Computed values

Compound; Space group; Case; Functional; Remark; Magnetic moment [μB/atom]; experimental value
InGa4As5; No. 44; -; r²SCAN+rVV10; -; 0.00; -
Co2Al5; No. 194; -; vdW-DF-cx; -; 0.00; -
Cr2AgS4; C2/m; -; DFT (PBEsol); -; 0.71; -
Nb3Zn3N; No. 227; -; DFT (r2SCAN); -; 0.00; -
FeGa2Te4; No. 111; -1.2% uniaxial strain parallel to [001]; WC; not the ground state; 0.56; -
Y4CoSe2S; P2/m; -; DFT (r2SCAN); -; 0.00; -
Y2FeAu; No. 123; (001) plane strained biaxially by +1.5%; WC; doubtful; 0.32; -
EuSe2 (europium diselenide); No. 140; -; BLYP; -; 2.32; saturation moment per atom = 2.333 μB (tetragonal, single crystal, in a saturating field, 2 K, isothermal magnetisation)
Ta3Mn8Mg; No. 156; constrained to the Ta3Mn8Zn lattice; GAM; -; 0.55; -
Mg3Hf2In3; No. 47; -; DFT (r2SCAN); -; 0.00; -
Hf2ZrTaFe8; No. 156; -; DFT (r2SCAN); -; 1.27; -
Mn2Ga6P; No. 156; -; DFT (r2SCAN); the magnetic order is undecided; 0.39; -
Gd2Cu2O2SeS; No. 99; -; DFT (r2SCAN); -; 0.00; -
Zr3MnO; No. 221; under uniaxial strain of -3% in the [110] direction, other dimensions fixed; DFT (PBEsol); -; 0.51; -
CaMn8S16; P-3m1; -; r²SCAN+rVV10; -; 1.04; -
Cu2SnTaTe5; P-4; -; r²SCAN+rVV10; -; 0.00; -
CrB-type ThPt; -; -; DFT (PBEsol); -; 0.00; -
Ni2AgCu5; No. 12; +2% biaxial strain parallel to (010), zero out-of-plane strain; HISS; -; 0.23; -
K3MnN3; No. 12; -; DFT (r2SCAN); -; 0.00; -
tetragonal calcium titanate perovskite; -; -; DFT (r2SCAN); -; 0.00; -
MoCo2; No. 227; -; MS0; -; 1.17; -
Hf2TiN; No. 71; -; DFT (r2SCAN); -; 0.00; -
Ag3VSe4; No. 44; -; DFT (PBEsol); -; 0.06; -
FeSO3 (iron(II) sulfite); No. 148; -; r²SCAN+U; -; 0.00; -
VSbO4Se; P2; -; r²SCAN+U+rVV10; the magnetic order is undecided; 0.17; -
Sr4Ru4O11; No. 6; -; DFT (r2SCAN); -; 0.42; -
Co(CH4N2S)2(SCN)2; P-1; -; r²SCAN+rVV10; -; 0.00; -
Ca2TaTe4; No. 10; -; DFT (r2SCAN); -; 0.00; -
KAg2FeV2O8; P-3; -; r²SCAN+U; -; 0.00; -
cubic cesium manganese chloride; -; -; hybrid DFT (HSE06); -; 0.00; -
U3ReO12; No. 229; (110) plane strained biaxially by +1.5%; DFT (r2SCAN); -; 0.06; -
AgAuBr3; No. 2; -; r²SCAN+rVV10; -; 0.00; -